La4GeAsS2 (space group P2/m), neutral La vacancy (next to 1 As, 2 Ge and 3 S), 32-atom cell; r2SCAN; density of states N(E) averaged over approximately EF ± 0.4 eV 0.294 states/eV per atom
Ba10Bi3Sb3 (space group P-62m); r2SCAN+rVV10 shifted to the HSE06 gap; n∞ 3.38; electronic part of the relative permittivity (εel) 11.4; refractive index at 589 nm 3.77
Cu2O (space group Fd-3m); r2SCAN; average Bader volume of Cu 25.0 Å3; average Bader volume of O 12.5 Å3
AtCl3 (space group Cmc21), +1.8% shear strain between [100] and [001]; r2SCAN+D3(BJ); calculated electronic band gap 1.58 eV
Al2O3 (space group Pbca); r2SCAN; atomic volume 8.4 Å³/atom [experimental value: Al2O3 (R-3c): volume 8.48 Å³/atom (diffraction)]
Ca6Te2S3Se (space group C2); MS0 (remark: doubtful); CBM effective mass 0.41 mₑ
Ge2S5 (space group P-1); r2SCAN+rVV10; average Bader volume of Ge 13.0 Å3; average Bader volume of S 29.2 Å3
Na3Sr2EuBiSb2 (space group Amm2), 151Eu Mössbauer spectrum; r2SCAN+rVV10; europium isomer shift referenced to EuF3 -11.8 mm/s; electric quadrupole interaction parameter eQV_zz for europium 13.64 mm/s; electric field gradient Vzz at Eu 10.9 ×10²¹ V/m²; η of the EFG at Eu 0.00
Pb7S5Se2 (space group C2/m), -1.5% (001) biaxial strain; r2SCAN; E(ε) − E(0) 3.755 meV/atom; mean in-plane normal stress in the tension-positive convention -1.483 GPa
Rh2O3 (space group Pbcn), at T = 300 K; r2SCAN; wavenumber below which modes carry 50% of the heat in a polycrystal with 100 nm grains 138 1/cm; wavenumber below which modes carry 90% of the heat in a polycrystal with 100 nm grains 238 1/cm
Pd5PtBi2 (space group Pbam); r2SCAN; interband imaginary permittivity ε″ at 0.5 eV 40; interband imaginary permittivity ε″ at 0.75 eV 21; interband imaginary permittivity ε″ at 1 eV 21; interband imaginary permittivity ε″ at 1.25 eV 17; interband imaginary permittivity ε″ at 1.5 eV 19; interband imaginary permittivity ε″ at 2 eV 43
Hf3Ni2RhGa3 (space group P-62m); r2SCAN; free-carrier plasma frequency 2.89 eV; rms band velocity at the Fermi level 3.70 ×10⁵ m/s; interconnect figure of merit ρλ 22.9 ×10⁻¹⁶ Ω m²; lowest Drude plasma frequency 1.18 eV; highest plasma frequency ωp in any direction 4.72 eV; ρλ along the most favorable axis 8.84 ×10⁻¹⁶ Ω m²
Sr2PdPtP2 (space group Pc); SOGGA; density of states N(E) averaged over approximately EF ± 0.4 eV 0.423 states/eV per atom
Zr3RuS6 (space group R-3); r2SCAN; interband imaginary permittivity ε″ at 3 eV 7.6; interband imaginary permittivity ε″ at 5 eV 9.2
Ba3Ca2Si2N6 (space group C2/c), holes; r2SCAN+SOC; absolute Seebeck coefficient S(T = 900 K) at doping level N = 1e+18 cm⁻³ 734 uV/K; absolute Seebeck coefficient S(T = 900 K) at doping level N = 1e+19 cm⁻³ 535 uV/K; absolute Seebeck coefficient S(T = 900 K) at doping level N = 1e+20 cm⁻³ 338 uV/K; absolute Seebeck coefficient S(T = 900 K) at doping level N = 1e+21 cm⁻³ 152 uV/K
NdCuTe2 (space group P21/c), elements: metals; r2SCAN+rVV10; formation energy of the most stable exchange antisite pair 2.35 eV
ScTi3Rh4 (space group P4/mmm); r2SCAN; CIE L* 72; a* value 4; b* -2; chroma (C*ab) 5
NbAu (space group Cmme); r2SCAN; mass density 13.63 g cm⁻³; energy relative to competing phases 41 meV/atom; cohesive energy Ec 5.07 eV per atom; total density of states (TDOS) at EF 0.63 per eV per atom
BiSbO3 (space group Pnnm), 121Sb Mössbauer spectrum; r2SCAN+rVV10; antimony isomer shift referenced to InSb -2.47 mm/s; electric quadrupole interaction parameter eQV_zz for antimony 17.34 mm/s; electric field gradient Vzz at Sb -39.5 ×10²¹ V/m²; η of the EFG at Sb 0.39
Ag3VF8 (space group C222); r2SCAN shifted to the HSE06 gap; n∞ 3.32; electronic part of the relative permittivity (εel) 11.0; refractive index at 589 nm 1.49; zero-frequency electronic birefringence Δn(0) 2.741; optical birefringence at 589 nm 0.546; photon energy at which the direct absorption coefficient reaches 1 μm⁻¹ 0.39 eV
Ag2SO4(111) (Fddd)/BaTiO3(100) (Amm2), coincidence cell 2; r2SCAN+rVV10 with HSE06 band edges; Ev(Ag2SO4) - Ev(BaTiO3) 0.883 eV; Ec(Ag2SO4) - Ec(BaTiO3) 0.531 eV
Cu4AgSn (space group F-43m); r2SCAN; unscreened plasma energy of the conduction electrons 6.75 eV; energy of the lowest-lying plasmon 12.50 eV; plasmonic figure of merit −ε′/ε″ at 633 nm 0.66; αs (opaque sample) 28 %; VLT (10 nm film) 24 %; mean interband ε″ (800–2500 nm) 35
Ni2Se3 (space group Cmcm), same cell size and shape as Pd2Se3; r2SCAN+rVV10; lowest photon energy hν with α ≥ 10 μm⁻¹ 0.970 eV; R(589 nm) 42.70 %; refractive index at 589 nm 3.458; imaginary part of the refractive index at 589 nm 2.066; refractive index at 193 nm 1.462; imaginary part of the refractive index at 193 nm 1.193
wurtzite GaN, phosphorus hopping between interstitial positions, triply positive; r2SCAN; ΔEm for migration in the (0 0 1) plane 0.99 eV; Em (3D, upper bound) 1.51 eV
CaScPt2 (space group P4/mmm); PBEsol+SOC; electrical resistivity along the a axis at 300 K 9.2 uOhm cm; ρ (I ∥ c) at 300 K 9.3 uOhm cm
Fe6ZnGe (space group P-6m2); r2SCAN; mass density 8.06 g cm⁻³
CaCu2SiSe4 (space group I-42m); r2SCAN; maximum Pockels coefficient r_max 2.77 pm/V; maximum electro-optic figure of merit n³r 50.6 pm/V; highest n³r normalized by the relative permittivity in the field direction 5.12 pm/V
2H-MoSe2, W_Mo center, under the most favorable growth conditions for the defect; r2SCAN+rVV10 with HSE06 band edges (remark: further charges may be stable; The perfect crystal gains by a distortion that a defect or a carrier set off in another calculation, so it is probably unstable at 0 K, and these numbers are for the undistorted form); defect formation energy at the valence band maximum (q = 0) 0.05 eV
La2Zr2O7 pyrochlore, Zr_i center, under the most favorable growth conditions for the defect; r2SCAN with HSE06 band edges (remark: further charges may be stable); formation energy (EF = Eg/2) -1.55 eV
Ba2Pd6InBi (space group C2/m); r2SCAN; formation energy from the elements -0.56 eV per atom
CaCoRuGe2 (space group I-4m2); HSE06; calculated electronic band gap 0.00 eV
ordered TlAgTe0.5S0.5 (space group P21/m); r2SCAN+rVV10; atomic volume 24.8 Å³/atom